DFT results

Compound  Space group  Case  Theory  Average volume per atom [Å³/atom]  measured
LuCl3  #12  -  r2SCAN+rVV10  28.2  -
Tb(SO3)F  #11  -  r2SCAN  16.2  -
InAl3P2Sb2  #8  (001)-plane biaxial strain: +2%  LDA  25.7  -
Dy2SeS  R3m  -  r2SCAN  22.4  -
Mn3Fe2Si3  #193  -  r2SCAN  12.2  -
Ba2CuTi2F14  C2/c  -  r2SCAN+U  14.5  -
Cd2Hg2SeTe3  #156  -  LDA  31.7  -
BaGe6  #63  -  HSE06  24.0  volume 22.73 Å³/atom (293 K, diffraction)
ZnCo2O4  P2/m  -  r2SCAN  9.5  -
InPaO3  #160  treated as non-magnetic  HSE06  16.6  -
La2Cu5Au5  #47  -  r2SCAN  18.4  -
TaMo2  #63  -  OFR2  16.1  -